Computed values

Within PET-OMat-S (machine-learned potential), La₂MgSiO₆ (space group R3̄, #148) is found to have a bulk modulus of 160 GPa.

Within r2SCAN, Cu₂AgF₈ (space group I222, #23) (remark: has imaginary modes; without LO-TO splitting) is found to have a top optical phonon of 642 cm-1.

ZrCuKTeS₂ (space group Cmcm, #63) was studied in r2SCAN+rVV10, where its field gradient Vzz (K) equals -0.83 ×10²¹ V/m², its field gradient's asymmetry (K) equals 0.26, its quadrupole coupling size (K) equals 1.21 MHz, its highest NQR line (K) equals 0.612 MHz, its field gradient Vzz (Cu) equals 1.70 ×10²¹ V/m² and its field gradient's asymmetry (Cu) equals 0.00.

As on P's site in Ca8AsP3I4 (space group R-3m) (in the growth that favours it most) was studied in r2SCAN+rVV10 with HSE06 band edges, where its formation energy with Fermi level at valence band top (charge +1) equals -0.22 eV and its formation energy with Fermi level at valence band top (charge 0) equals -0.03 eV.

Within r2SCAN0, LaYO₄ (space group Cm, #8) is found to have an electronic permittivity of 3.61, a lowest optical vibration at Γ of 121 cm⁻¹ and a highest vibration at Γ, with the longitudinal shift of 962 cm⁻¹.

RbPCl₆ (space group C2/m, #12) was studied in r2SCAN, where its energy of formation equals -1.09 eV/atom.

Ba₂AsI (space group R3̄m, #166) was studied in diffusion Monte Carlo on cohesion (with LDA's fixed nodes), where its cohesive energy by diffusion Monte Carlo equals 3.81 eV per atom.

Within MACE-MPA-0 (machine-learned potential), Ba3La4O9 (space group R3) is found to have a bulk modulus of 85 GPa.

Within PBEsol, AlZnTi (space group P6̄m2, #187) (on the lattice of TiZnGa) is found to have a phonon-limited resistivity at 300 K of 27.1 μΩ cm.

Rh₄ScLa₂Si₃ (space group P4̄m2, #115) was studied in r2SCAN, where its elastic constant (C11) equals 203 GPa, its elastic constant (C12) equals 111 GPa, its elastic constant (C13) equals 108 GPa, its elastic constant (C33) equals 182 GPa, its elastic constant (C44) equals 48.3 GPa and its elastic constant (C66) equals 71.7 GPa.

Within MACE-MPA-0 (machine-learned potential), Sc₄Y (space group I4/mmm, #139) is found to have an elastic constant C44 of 39.81 GPa, a Poisson's ratio (Hill average) of 0.276, a longitudinal speed of sound in a polycrystal of 4.915 km/s, a transverse speed of sound in a polycrystal of 2.736 km/s and an elastic Debye temperature of 305.6 K.

When unstrained MoB (I41/amd) is measured, the volume is 10.23 Å³/atom (diffraction). beta-MoB (space group Cmcm, #63) (+1% biaxial strain in the (010) plane) was studied in LAK, where its volume equals 10.7 Å³/atom.

Within r2SCAN, Ba2Sr3(BO3)3Cl (space group C2221) is found to have a density of 4.42 g/cm³, an energy above competing phases of 4 meV/atom and a cohesive energy of 6.12 eV/atom.

Within r2SCAN, Th3Ni5 (space group P-62m) is found to have a plasma frequency of 3.46 eV, a rms Fermi velocity of 3.92 ×10⁵ m/s, a resistivity times mean free path of 17.5 ×10⁻¹⁶ Ω m², a lowest plasma frequency of 3.07 eV, a highest plasma frequency of 4.14 eV and a resistivity times mean free path along best axis of 12.1 ×10⁻¹⁶ Ω m².

Within r2SCAN, a (001)-oriented surface of Sn₃NiSr (space group I4mm, #107) (top layer Ni, then 2 Sn) is found to have a work function of 4.53 eV.

UNa₃Ge₂Te₆ (space group C2/m, #12) was studied in r2SCAN+rVV10, where its largest spin moment within a sphere equals 1.71 μB.

WZn₃N₄ (space group P4̄3m, #215) was studied in HSE06, where its volume equals 12.2 Å³/atom.

Cd2Br3F (space group C2/m) (at 300 K) was studied in r2SCAN+rVV10, where its lattice thermal conductivity equals 1.5 W/(m K), its isotopically pure lattice thermal conductivity equals 1.5 W/(m K), its lattice thermal conductivity in 100 nm grains equals 1.2 W/(m K), its lattice thermal diffusivity equals 1.0 mm²/s, its isochoric heat capacity equals 1.42 MJ/(m³ K) and its heat capacity weighted anharmonic linewidth percent of frequency equals 4.5.

Pt₆MnSc₅ (space group Immm, #71) was studied in r2SCAN, where its energy of formation equals -1.20 eV/atom.

Within r2SCAN with HSE06 band edges, a Ca(Si) center in 4H-SiC (site 2a at 0 0 0) is found to have a transition level above valence band (+1/0) of 0.78 eV, a transition level below conduction band (+1/0) of 2.36 eV, a transition level above valence band (0/-1) of 1.28 eV, a transition level below conduction band (0/-1) of 1.86 eV, a transition level above valence band (-1/-2) of 1.76 eV and a transition level below conduction band (-1/-2) of 1.39 eV.

Within TM, W₆GeSi₂ (space group P6̄2m, #189) is found to have a volume of 14.8 Å³/atom.

Ga₈Ag₃Tb₃ (space group Immm, #71) was studied in r2SCAN, where its unscreened plasma energy of free electrons equals 3.01 eV, its least unscreened plasma energy over polarisations equals 2.36 eV, its lowest plasmon equals 13.73 eV, its sunlight absorbed by an opaque piece equals 40 %, its daylight through a 10 nm film equals 15 % and its width of hyperbolic range equals 0.00 eV.

Within r2SCAN, Ga₂ZnPtLa (space group Imm2, #44) is found to have a volume of 19.8 Å³/atom.

Within r2SCAN, Pb₃Zr₅Se (space group P6₃/mcm, #193) is found to have an electrons per atom (filled shells, Se 4p) of 4.4 and a band centre from the Fermi level (filled shells, Se 4p) of -5.39 eV.